1. fluorine (R-3m), at 1 GPa: HSE06+D3 (remark: doubtful: two programs disagree under rVV10) lattice constant a 3.042 Å, lattice constant c 10.65 Å, mean distance to the nearest neighbour 1.388 Å, shortest distance from F to its first shell of neighbours 1.388 Å, longest distance from F to its first shell of neighbours 1.388 Å, change in volume -10.01 %
2. CrPt6Au (P4/mmm), no spin: r2SCAN lattice constant a 3.906 Å, lattice constant c 7.907 Å, density 19.54 g/cm³, mean distance to the nearest neighbour 2.711 Å
3. MnCo2Ni9 (P4/mmm), at 4 GPa: r2SCAN lattice constant a 3.468 Å, lattice constant c 10.59 Å, density 9.136 g/cm³, mean distance to the nearest neighbour 2.449 Å, mean distance from the Mn site to its 12 nearest neighbours 2.489 Å
4. TaW3S4Se4 (Pm), substitutional Bi on the W site (site 3 of 3), 1 in 6: r2SCAN+D3(BJ) lattice constant a 5.847 Å, lattice constant b 3.379 Å, lattice constant c 12.61 Å, mean distance from the doped site to its 6 nearest neighbours 2.693 Å, change in volume per atom 5.428 %
5. spinel Yb2CdS4: r2SCAN+D3 lattice constant a 11.063 Å [measured: a = 11.056 Å (X-ray powder diffraction)]
6. AgSnGaF6 (P3), -1.5% biaxial strain in the (0001) plane: r2SCAN+rVV10 lattice constant a 5.478 Å, lattice constant c 4.415 Å, density 5.939 g/cm³, mean distance to the nearest neighbour 2.021 Å, shortest distance from Sn to its first shell of neighbours 2.412 Å, longest distance from Sn to its first shell of neighbours 2.452 Å
7. Ti2WAl2 (C2/m), -2.4% biaxial strain in the (001) plane: r2SCAN lattice constant a 12.59 Å, lattice constant b 4.367 Å, lattice constant c 2.856 Å, density 7.182 g/cm³, mean distance to the nearest neighbour 2.601 Å, shortest distance from Ti to its first shell of neighbours 2.633 Å
8. Cs2PbCrCl6 (I4/m), Au substituting for Pb, 1 in 4: PBEsol lattice constant a 7.422 Å, lattice constant c 10.38 Å, mean distance from the doped site to its 6 nearest neighbours 2.751 Å, change in volume per atom -1.865 %
9. KAgOsCl6 (P312), substitutional Se on the Cl site, 1 in 18: r2SCAN lattice constant a 6.741 Å, lattice constant c 6.553 Å, mean distance from the doped site to its nearest neighbour 2.271 Å, change in volume per atom -0.548 %
10. Mo2ReSSe5 (Cm): r2SCAN+D3(BJ) lattice constant a 5.676 Å, lattice constant b 9.798 Å, lattice constant c 6.679 Å, density 7.489 g/cm³, mean distance to the nearest neighbour 2.456 Å, β of the conventional cell 106.0 °
11. SrGe2P2 (R-3m), +0.75% uniaxial strain along [0001]: r2SCAN+rVV10 lattice constant a 3.872 Å, lattice constant c 25.34 Å, density 4.465 g/cm³, mean distance to the nearest neighbour 2.618 Å, shortest distance from Ge to its first shell of neighbours 2.514 Å, longest distance from Ge to its first shell of neighbours 2.514 Å
12. AuI (P42/ncm): revPBE (remark: it relaxed far from the starting structure) lattice constant a 5.615 Å, lattice constant c 16.131 Å [measured: a = 4.355, c = 13.709 Å (295 K, synchrotron powder XRD)]
13. Mo5Al2C2N (R-3m), at 10 GPa: r2SCAN lattice constant a 2.937 Å, lattice constant c 48.75 Å, density 7.818 g/cm³, mean distance to the nearest neighbour 2.228 Å, shortest distance from Mo to its first shell of neighbours 2.070 Å, longest distance from Mo to its first shell of neighbours 2.154 Å
14. Sr3CaIrO6 (R-3c): r2SCAN lattice constant a 9.738 Å, lattice constant c 11.45 Å
15. Cs2InBiI6 (R-3): r2SCAN lattice constant a 9.081 Å, lattice constant c 20.93 Å
16. Ti2NbMoSe8 (Cm), +0.5% biaxial strain in the (100) plane: rVV10 lattice constant a 26.29 Å, lattice constant b 3.484 Å, lattice constant c 6.098 Å, density 5.603 g/cm³, mean distance to the nearest neighbour 2.598 Å, shortest distance from Ti to its first shell of neighbours 2.586 Å